First-principles data

crystal & symmetry & case & method & remark & result & lab value \\
\hline
magnesium boron nitride & P4/mmm, tetragonal & biaxially strained by +1.5% in the (001) plane & PBEsol & - & lowest optical phonon at the zone centre (negative if imaginary) 145.5 cm⁻¹ & - \\
Pt12AuSb3 & P4/mmm & - & r2SCAN & - & density of states within about 0.4 eV of the Fermi level 0.498 states/eV per atom & - \\
Ag2ZnGeSe4 & I-4, tetragonal & - & HSE06+SOC & - & undoped Seebeck coefficient with scattering by density of states (900 K) -680 μV/K & - \\
copper germanium selenide & Cc, monoclinic & - & PBEsol & - & formation energy -0.23 eV/atom & formation enthalpy -173.9 kJ/mol, or -0.3004 eV/atom (powder, 298 K, EMF with a solid Cu+ electrolyte) \\
ScHf3Ni4 & Pm, monoclinic & - & r2SCAN & - & elastic constant (C44) 63.0 GPa; elastic constant (C55) 25.1 GPa; elastic constant (C66) 59.9 GPa; elastic constant (C15) 2.1 GPa; elastic constant (C25) 2.6 GPa; elastic constant (C35) 4.5 GPa & - \\
Eu2Pt2In & C2/c, monoclinic & - & r2SCAN+U & - & mean spins with what they induce (Eu) 7.11 μB & - \\
LiMg2La & Fm-3m, cubic & - & GW (G0W0 from PBEsol) & - & calculated band gap 0.00 eV & - \\
beta-NaCaAlF6(10-10) & - & F-terminated, with F, F and Ca beneath & r2SCAN & - & filled surface states above valence top 1.43 eV; tensile surface stress averaged over directions -0.1 N/m & - \\
Hf3Ge2 & P4/mbm, tetragonal & - & SOGGA11 & - & density of states within about 0.4 eV of the Fermi level 0.650 states/eV per atom & - \\
AlV3O9 & C2/c & - & r2SCAN & - & bulk modulus 50 GPa & - \\
copper(II) selenide & F-43m, cubic & - & r2SCAN & - & states at the Fermi level 0.81 per eV per atom & - \\
Se2S & P21, monoclinic & - & r2SCAN & - & refractive indices for light polarised (along b) 2.256; refractive indices for light polarised (at θ = 85° from z and φ = 180° from x) 2.617; refractive indices for light polarised (at θ = 5° from z and φ = 0° from x) 3.295 & - \\
Y2Rh6BC & Fm-3m, cubic & - & r2SCAN & - & volume 14.4 Å³/atom & - \\
non-crystalline 37Y2O3·63HfO2 & - & - & r2SCAN+rVV10 & a learned potential made the glass & harmonic heat capacity (100 K) 0.145 J/(g K); harmonic heat capacity (150 K) 0.217 J/(g K); harmonic heat capacity (200 K) 0.272 J/(g K); harmonic heat capacity (250 K) 0.311 J/(g K); harmonic heat capacity (300 K) 0.339 J/(g K); harmonic heat capacity (400 K) 0.373 J/(g K) & - \\
Fr2Cu2TiTe4 & C222, orthorhombic & - & r2SCAN+rVV10 shifted to the HSE06 gap & - & refractive index at 589 nm (along a) 3.51; refractive index at 589 nm (along b) 3.14; refractive index at 589 nm (along c) 3.41 & - \\
Y5Sn2Si2 & Cmce & - & r2SCAN & - & reflectance (450 nm) 38 %; reflectance (550 nm) 42 %; reflectance (633 nm) 45 %; reflectance (650 nm) 46 % & - \\